BaCuScTe3 [Cmcm] was studied in r²SCAN+rVV10, where its V/N equals 29.0 Å3/atom. Within DFT-LDA, c-BP (under 4 GPa) is found to have a reciprocal of the direction-averaged inverse hole effective mass of 0.285 m_0. B2 LuZn was studied in DFT (PBEsol), where its bulk modulus B equals 75 GPa. Within MACE-MPA-0 (machine-learned potential), Sr2HfTiO6 [C2/m] is found to have a lowest q = 0 optical phonon frequency ν_opt (minus sign if imaginary) of 55.63 1/cm. LuCoB4 [Cmmm] was studied in DFT-LDA, where its R(58.4 nm) from TDDFT equals 23.5 %, its R(30.4 nm) from TDDFT equals 2.69 %, its absorption length at 58.4 nm (TDDFT) equals 8.7 nm and its absorption length at 30.4 nm (TDDFT) equals 11.4 nm. rock-salt ScSe [Fm-3m] was studied in r2SCAN meta-GGA, where its magnetization M equals 0.00 μ_B/atom. Within PET-OMAD-S (machine-learned potential), w-BN [P63mc] (at 8 GPa) is found to have a bulk modulus B of 404 GPa. When BN (P63mc) is measured, the bulk modulus is 375 GPa (synchrotron powder diffraction in a diamond anvil cell to 66 GPa). CuSe [F-43m] was studied in r²SCAN+rVV10, where its mass density equals 5.96 g/cm³, its atomization energy per atom equals 3.58 eV per atom and its total density of states (TDOS) at EF equals 0.79 per eV per atom. Measurements on CuSe (P63/mmc) find a density of 5.99 g/cm³ (298 K) and a cohesive energy of 603 kJ/mol (heats of formation).